First-principles data

With r2SCAN+U+rVV10, we obtain for CsMo₃Cl₇ (P3̄1c, no. 163) a bulk modulus K of 17 GPa. Calculations on Zr2CuGeSi3 (Cmcm) with r²SCAN yield a bulk modulus K of 132 GPa. With r²SCAN, we obtain for RuB (Immm, no. 71) a bulk modulus K of 306 GPa. Experiment gives RuB (P-6m2) a bulk modulus of 261 GPa (powder). With PBEsol, we obtain for Ni₃AuO (Pm3̄m, no. 221) a bulk modulus K of 210 GPa. Calculations on wolframite-type FeNbO₄ with r2SCAN+U yield a bulk modulus K of 202 GPa. With r²SCAN, we obtain for Cu₂ZnTeO₆ (C2/c, no. 15) a bulk modulus K of 136 GPa. With PET-OMAD-S (machine-learned potential), we obtain for Ga₄N₃P (Cm, no. 8) a bulk modulus K of 138 GPa. With r²SCAN, we obtain for TlAlTe₂ (I4/mcm, no. 140) a bulk modulus K of 25 GPa. With r²SCAN, we obtain for CsBO₂ (R3̄c, no. 167) a bulk modulus K of 27 GPa. With r²SCAN, we obtain for Pd₁₂AuIn₃ (P4/mmm, no. 123) a bulk modulus K of 165 GPa. With r²SCAN, we obtain for Sr₂ZrPt₇Ge₃ (I4̄m2, no. 119) a bulk modulus K of 133 GPa. Calculations on WRePt₂ (Pmm2, no. 25) with r²SCAN yield a bulk modulus K of 334 GPa. Calculations on CrCo₂NiN (P4/mmm, no. 123) with SevenNet-l3i5 (machine-learned potential) yield a bulk modulus K of 194 GPa. With r²SCAN, we obtain for Ca2Ni4GaP3 (P-4m2) a bulk modulus K of 125 GPa. Calculations on Hf2ZrTiS4Se4 (C2/m) with PET-OMat-S+D3(BJ) (machine-learned potential) yield a bulk modulus K of 40 GPa. Calculations on Cs4IrO4 (C2/m) with r²SCAN yield a bulk modulus K of 27 GPa.